Computed values

| compound | space group | system | expt. | functional | result |
|---|---|---|---|---|---|
| tetragonal BeCdGe2P4 | I-4 | - | - | DFT (PBEsol) | lowest optical phonon frequency at Γ (imaginary shown as negative) 87.58 cm^-1; mean linear expansion coefficient α at 300 K 4.952 ×10⁻⁶ K⁻¹; mode-averaged Grüneisen parameter at T = 300 K 0.668; isobaric heat capacity at 300 K 170.08 J/(mol K); 298.15 K entropy 199.84 J/(mol K) |
| VNb | Cmmm | - | - | PET-OMAD-S (machine-learned potential) | lowest optical phonon frequency at Γ (imaginary shown as negative) 167.4 cm^-1; mean linear expansion coefficient α at 300 K 9.384 ×10⁻⁶ K⁻¹; mode-averaged Grüneisen parameter at T = 300 K 1.701; isobaric heat capacity at 300 K 47.96 J/(mol K); 298.15 K entropy 66.48 J/(mol K) |
| InAlP2 | Pmm2 | - | - | DFT (r2SCAN) | lowest optical phonon frequency at Γ (imaginary shown as negative) 56.41 cm^-1; mean linear expansion coefficient α at 300 K 3.431 ×10⁻⁶ K⁻¹; mode-averaged Grüneisen parameter at T = 300 K 0.524; isobaric heat capacity at 300 K 86.40 J/(mol K); 298.15 K entropy 106.64 J/(mol K) |
| GaAlPN | Pmm2 | - | - | DFT (r2SCAN) | lowest optical phonon frequency at Γ (imaginary shown as negative) 151.7 cm^-1; mean linear expansion coefficient α at 300 K 4.942 ×10⁻⁶ K⁻¹; mode-averaged Grüneisen parameter at T = 300 K 0.878; isobaric heat capacity at 300 K 78.04 J/(mol K); 298.15 K entropy 74.24 J/(mol K) |
| tetragonal HgCd2S2Se | I-4m2 | - | - | PET-OMAD-S (machine-learned potential) | lowest optical phonon frequency at Γ (imaginary shown as negative) 29.98 cm^-1; mean linear expansion coefficient α at 300 K 4.097 ×10⁻⁶ K⁻¹; mode-averaged Grüneisen parameter at T = 300 K 0.453; isobaric heat capacity at 300 K 141.90 J/(mol K); 298.15 K entropy 251.40 J/(mol K) |
| trigonal B3As2Sb | P3m1 | - | - | DFT (PBEsol) | lowest optical phonon frequency at Γ (imaginary shown as negative) 97.38 cm^-1; mean linear expansion coefficient α at 300 K 4.259 ×10⁻⁶ K⁻¹; α_⊥c(300 K) 4.395 ×10⁻⁶ K⁻¹; linear thermal expansivity along c at 300 K 3.987 ×10⁻⁶ K⁻¹; mode-averaged Grüneisen parameter at T = 300 K 0.817; isobaric heat capacity at 300 K 107.04 J/(mol K) |
| trigonal Cd2SnS3 | P-3m1 | - | - | PET-OMAD-S (machine-learned potential) | lowest optical phonon frequency at Γ (imaginary shown as negative) 66.46 cm^-1; mean linear expansion coefficient α at 300 K 23.21 ×10⁻⁶ K⁻¹; α_⊥c(300 K) 12.30 ×10⁻⁶ K⁻¹; linear thermal expansivity along c at 300 K 45.05 ×10⁻⁶ K⁻¹; mode-averaged Grüneisen parameter at T = 300 K 2.564; isobaric heat capacity at 300 K 151.56 J/(mol K) |
| cubic NbRhSn | F-43m | - | - | PET-OMAD-S (machine-learned potential) | lowest optical phonon frequency at Γ (imaginary shown as negative) 191.0 cm^-1; mean linear expansion coefficient α at 300 K 8.110 ×10⁻⁶ K⁻¹; mode-averaged Grüneisen parameter at T = 300 K 1.912; isobaric heat capacity at 300 K 71.22 J/(mol K); 298.15 K entropy 94.98 J/(mol K) |
| AgAu | Pmma | - | Au0.5Ag0.5 (alloy, Fm-3m): linear thermal expansion coefficient = 16.4 10⁻⁶/K (273 to 373 K, weighing in water at several temperatures) | PET-OMAD-S (machine-learned potential) | lowest optical phonon frequency at Γ (imaginary shown as negative) 53.62 cm^-1; mean linear expansion coefficient α at 300 K 13.36 ×10⁻⁶ K⁻¹; mode-averaged Grüneisen parameter at T = 300 K 2.244; isobaric heat capacity at 300 K 50.12 J/(mol K); 298.15 K entropy 89.30 J/(mol K) |
| monoclinic VNbAs2P2 | Cm | - | - | PET-OMAD-S (machine-learned potential) | lowest optical phonon frequency at Γ (imaginary shown as negative) 148.6 cm^-1; mean linear expansion coefficient α at 300 K 7.673 ×10⁻⁶ K⁻¹; mode-averaged Grüneisen parameter at T = 300 K 1.311; isobaric heat capacity at 300 K 134.70 J/(mol K); 298.15 K entropy 147.78 J/(mol K) |
| cubic Sc3SiC | Pm-3m | - | - | DFT (PBEsol) | lowest optical phonon frequency at Γ (imaginary shown as negative) 184.5 cm^-1; mean linear expansion coefficient α at 300 K 8.150 ×10⁻⁶ K⁻¹; mode-averaged Grüneisen parameter at T = 300 K 1.350; isobaric heat capacity at 300 K 107.25 J/(mol K); 298.15 K entropy 117.05 J/(mol K) |
| monoclinic ordered Sc0.5Al0.5N | C2/m | - | - | DFT (r2SCAN) | lowest optical phonon frequency at Γ (imaginary shown as negative) 207.2 cm^-1; mean linear expansion coefficient α at 300 K 6.204 ×10⁻⁶ K⁻¹; mode-averaged Grüneisen parameter at T = 300 K 1.395; isobaric heat capacity at 300 K 34.74 J/(mol K); 298.15 K entropy 26.34 J/(mol K) |
| chalcopyrite copper gallium diselenide (CuGaSe2) | - | under 1 GPa | CuGaSe2 (chalcopyrite, I-42d) at ambient pressure: linear thermal expansion coefficient = 5.2 10⁻⁶/K (along c, 300 to 670 K) | DFT (r2SCAN) | lowest optical phonon frequency at Γ (imaginary shown as negative) 62.58 cm^-1; mean linear expansion coefficient α at 300 K 8.165 ×10⁻⁶ K⁻¹; mode-averaged Grüneisen parameter at T = 300 K 0.986; isobaric heat capacity at 300 K 94.92 J/(mol K); 298.15 K entropy 143.12 J/(mol K) |
| rhombohedral CaPbTe2 | R-3m | - | - | PET-OMAD-S (machine-learned potential) | lowest optical phonon frequency at Γ (imaginary shown as negative) 57.17 cm^-1; mean linear expansion coefficient α at 300 K 22.40 ×10⁻⁶ K⁻¹; α_⊥c(300 K) -2.905 ×10⁻⁶ K⁻¹; linear thermal expansivity along c at 300 K 73.01 ×10⁻⁶ K⁻¹; mode-averaged Grüneisen parameter at T = 300 K 1.872; isobaric heat capacity at 300 K 101.56 J/(mol K) |
| orthorhombic RhAl3 | Cmcm | - | - | DFT (r2SCAN) | lowest optical phonon frequency at Γ (imaginary shown as negative) 130.0 cm^-1; mean linear expansion coefficient α at 300 K 11.70 ×10⁻⁶ K⁻¹; mode-averaged Grüneisen parameter at T = 300 K 1.963; isobaric heat capacity at 300 K 91.60 J/(mol K); 298.15 K entropy 102.44 J/(mol K) |
| hexagonal NaNbS2 | P6_3/mmc | - | - | DFT (PBEsol) | lowest optical phonon frequency at Γ (imaginary shown as negative) 52.88 cm^-1; mean linear expansion coefficient α at 300 K 11.20 ×10⁻⁶ K⁻¹; α_⊥c(300 K) 8.172 ×10⁻⁶ K⁻¹; linear thermal expansivity along c at 300 K 17.27 ×10⁻⁶ K⁻¹; mode-averaged Grüneisen parameter at T = 300 K 1.331; isobaric heat capacity at 300 K 88.84 J/(mol K) |
| TiRuAl2 | F-43m | - | - | DFT (r2SCAN) | lowest optical phonon frequency at Γ (imaginary shown as negative) 193.9 cm^-1; mean linear expansion coefficient α at 300 K 8.835 ×10⁻⁶ K⁻¹; mode-averaged Grüneisen parameter at T = 300 K 1.840; isobaric heat capacity at 300 K 88.20 J/(mol K); 298.15 K entropy 94.72 J/(mol K) |
| TiRhAl2 | P4/mmm | - | - | DFT (r2SCAN) | lowest optical phonon frequency at Γ (imaginary shown as negative) 171.8 cm^-1; mean linear expansion coefficient α at 300 K 8.902 ×10⁻⁶ K⁻¹; mode-averaged Grüneisen parameter at T = 300 K 1.580; isobaric heat capacity at 300 K 91.64 J/(mol K); 298.15 K entropy 99.28 J/(mol K) |
| cubic Sr3AlO | Pm-3m | - | - | DFT (PBEsol) | lowest optical phonon frequency at Γ (imaginary shown as negative) 81.43 cm^-1; mean linear expansion coefficient α at 300 K 16.17 ×10⁻⁶ K⁻¹; mode-averaged Grüneisen parameter at T = 300 K 1.391; isobaric heat capacity at 300 K 123.90 J/(mol K); 298.15 K entropy 192.05 J/(mol K) |
| orthorhombic Ga3AlP2Sb2 | Cmm2 | - | - | PET-OMAD-S (machine-learned potential) | lowest optical phonon frequency at Γ (imaginary shown as negative) 63.08 cm^-1; mean linear expansion coefficient α at 300 K 4.782 ×10⁻⁶ K⁻¹; mode-averaged Grüneisen parameter at T = 300 K 0.569; isobaric heat capacity at 300 K 182.40 J/(mol K); 298.15 K entropy 254.72 J/(mol K) |
| cubic Ta3Ir | Pm-3n | - | - | PET-OMAD-S (machine-learned potential) | lowest optical phonon frequency at Γ (imaginary shown as negative) 102.1 cm^-1; mean linear expansion coefficient α at 300 K 5.668 ×10⁻⁶ K⁻¹; mode-averaged Grüneisen parameter at T = 300 K 1.683; isobaric heat capacity at 300 K 97.16 J/(mol K); 298.15 K entropy 151.48 J/(mol K) |
| hexagonal Li3P | P63/mmc | - | - | DFT (PBEsol) | lowest optical phonon frequency at Γ (imaginary shown as negative) 132.1 cm^-1; mean linear expansion coefficient α at 300 K 21.14 ×10⁻⁶ K⁻¹; α_⊥c(300 K) 23.54 ×10⁻⁶ K⁻¹; linear thermal expansivity along c at 300 K 16.33 ×10⁻⁶ K⁻¹; mode-averaged Grüneisen parameter at T = 300 K 1.100; isobaric heat capacity at 300 K 84.08 J/(mol K) |
| tetragonal Ta2W | I4/mmm | - | - | PET-OMAD-S (machine-learned potential) | lowest optical phonon frequency at Γ (imaginary shown as negative) 141.6 cm^-1; mean linear expansion coefficient α at 300 K 6.367 ×10⁻⁶ K⁻¹; mode-averaged Grüneisen parameter at T = 300 K 1.648; isobaric heat capacity at 300 K 72.90 J/(mol K); 298.15 K entropy 113.40 J/(mol K) |
| cubic CuNiP | F-43m | - | - | DFT (PBEsol) | lowest optical phonon frequency at Γ (imaginary shown as negative) 198.8 cm^-1; mean linear expansion coefficient α at 300 K 11.53 ×10⁻⁶ K⁻¹; mode-averaged Grüneisen parameter at T = 300 K 1.940; isobaric heat capacity at 300 K 70.29 J/(mol K); 298.15 K entropy 86.01 J/(mol K) |
| Zr4N | Pm-3m | - | - | DFT (PBEsol) | lowest optical phonon frequency at Γ (imaginary shown as negative) 166.1 cm^-1; mean linear expansion coefficient α at 300 K 5.814 ×10⁻⁶ K⁻¹; mode-averaged Grüneisen parameter at T = 300 K 1.221; isobaric heat capacity at 300 K 114.40 J/(mol K); 298.15 K entropy 150.45 J/(mol K) |
| NbPd | P4/mmm | - | - | DFT (PBEsol) | lowest optical phonon frequency at Γ (imaginary shown as negative) 146.3 cm^-1; mean linear expansion coefficient α at 300 K 8.368 ×10⁻⁶ K⁻¹; mode-averaged Grüneisen parameter at T = 300 K 2.131; isobaric heat capacity at 300 K 49.20 J/(mol K); 298.15 K entropy 67.66 J/(mol K) |
| orthorhombic TiB (titanium monoboride) | Pnma | - | linear thermal expansion coefficient = 8.6 10⁻⁶/K, standard entropy = 24.24 J/(mol K) (298 K) | DFT (PBEsol) | lowest optical phonon frequency at Γ (imaginary shown as negative) 253.2 cm^-1; mean linear expansion coefficient α at 300 K 5.644 ×10⁻⁶ K⁻¹; mode-averaged Grüneisen parameter at T = 300 K 1.296; isobaric heat capacity at 300 K 36.00 J/(mol K); 298.15 K entropy 27.44 J/(mol K) |
| cubic MoAl | Fd-3m | - | - | DFT (PBEsol) | lowest optical phonon frequency at Γ (imaginary shown as negative) 191.0 cm^-1; mean linear expansion coefficient α at 300 K 7.933 ×10⁻⁶ K⁻¹; mode-averaged Grüneisen parameter at T = 300 K 1.850; isobaric heat capacity at 300 K 45.32 J/(mol K); 298.15 K entropy 50.40 J/(mol K) |
| titanium dioxide(B) (TiO2) | C2/m | - | TiO2 (phase not stated): linear thermal expansion coefficient = 9 10⁻⁶/K (ceramic, commercial substrate), heat capacity = 55.1 J/(mol K) (298 K); TiO2 (rutile, P42/mnm): Grüneisen parameter = 1.657 (298 K, thermal, from Hill average bulk modulus, resonance), standard entropy = 49.8 J/(mol K) (298.15 K) | DFT (PBEsol) | lowest optical phonon frequency at Γ (imaginary shown as negative) 121.4 cm^-1; mean linear expansion coefficient α at 300 K 3.354 ×10⁻⁶ K⁻¹; mode-averaged Grüneisen parameter at T = 300 K 0.750; isobaric heat capacity at 300 K 55.80 J/(mol K); 298.15 K entropy 50.85 J/(mol K) |
| orthorhombic CSi5 | Imm2 | - | - | DFT (PBEsol) | lowest optical phonon frequency at Γ (imaginary shown as negative) 117.9 cm^-1; mean linear expansion coefficient α at 300 K 1.957 ×10⁻⁶ K⁻¹; mode-averaged Grüneisen parameter at T = 300 K 0.354; isobaric heat capacity at 300 K 112.08 J/(mol K); 298.15 K entropy 103.20 J/(mol K) |
| trigonal CaAg2Te2 | P-3m1 | - | - | DFT (r2SCAN) | lowest optical phonon frequency at Γ (imaginary shown as negative) 44.17 cm^-1; mean linear expansion coefficient α at 300 K 20.24 ×10⁻⁶ K⁻¹; α_⊥c(300 K) 28.84 ×10⁻⁶ K⁻¹; mode-averaged Grüneisen parameter at T = 300 K 1.923; isobaric heat capacity at 300 K 126.45 J/(mol K); 298.15 K entropy 242.05 J/(mol K) |
| Ca2PtAu | Fm-3m | - | - | DFT (PBEsol) | lowest optical phonon frequency at Γ (imaginary shown as negative) 53.44 cm^-1; mean linear expansion coefficient α at 300 K 18.15 ×10⁻⁶ K⁻¹; mode-averaged Grüneisen parameter at T = 300 K 1.973; isobaric heat capacity at 300 K 100.72 J/(mol K); 298.15 K entropy 180.76 J/(mol K) |